{"formula": "BaSr8Au4", "sg": "C2/m", "xc": "DFT-r2SCAN", "net magnetic moment μ [μB per atom]": 0.03}
{"formula": "YScRh2Te2", "sg": "P-4m2", "xc": "DFT-r2SCAN", "direction-averaged hole mass mh (harmonic mean) [m_e]": 0.179}
{"formula": "SrGeAs2O8", "sg": "C2/m", "xc": "CAM-B3LYP", "mean atomic volume [Å3/atom]": 13.3}
{"formula": "Mn3Rh", "sg": "Pm-3m", "case": "(111)-oriented surface, 4.1 Å film", "xc": "DFT-HSE06", "work function [eV]": 4.99}
{"formula": "NASICON LiTi2(PO4)3", "xc": "DFT-r2SCAN", "dNN(P–O) [Å]": 1.53, "dNN(Ti–O) [Å]": 1.90, "dNN(Li–O) [Å]": 2.25}
{"formula": "YAl", "sg": "Cmcm", "xc": "DFT-PBEsol", "cell parameter a [Å]": 3.717, "cell parameter along the b axis [Å]": 11.57, "c-axis length [Å]": 4.426, "ρ [g cm⁻³]": 4.042, "mean distance to the closest neighbouring atom [Å]": 2.885, "experiment": "a = 3.884, b = 11.522, c = 4.385 Å (on the paper's own axes), density 3.921 g/cm³ (X-ray density)"}
{"formula": "hexagonal La2O3", "case": "complex of silicon incorporated on the lanthanum sublattice and nitrogen incorporated on the oxygen sublattice", "xc": "DFT-HSE06", "remark": "shallow levels aren't counted", "lower limit of the stable charge-state range [e]": -2}
{"formula": "C11H18N2Sn", "sg": "P-1", "xc": "r²SCAN+rVV10", "second-order elastic constant C11 [GPa]": 17.0, "second-order elastic constant C12 [GPa]": 12.4, "second-order elastic constant C13 [GPa]": 4.9, "second-order elastic constant C22 [GPa]": 18.1, "second-order elastic constant C23 [GPa]": 5.5, "second-order elastic constant C33 [GPa]": 29.8}
{"formula": "BaSrZn2O2Se2", "sg": "P3m1", "case": "zinc vacancy, site 1c at 2/3 1/3 0.77, in the growth that favours it most", "xc": "r²SCAN with HSE06 band edges", "defect formation enthalpy with the Fermi energy at midgap [eV]": 1.80}
{"formula": "La6Ir2TeSe3", "sg": "C2/m", "xc": "r²SCAN+rVV10", "theoretical electronic band gap Eg with SOC included [eV]": 0.00}
{"formula": "LaFeC2", "sg": "Cc", "xc": "SevenNet-0 (machine-learned potential)", "ΔEf [eV/atom]": -0.30}
{"formula": "HfVS2Se2", "sg": "Pm", "case": "sheet, 1 layer", "xc": "HISS", "theoretical electronic band gap [eV]": 0.00}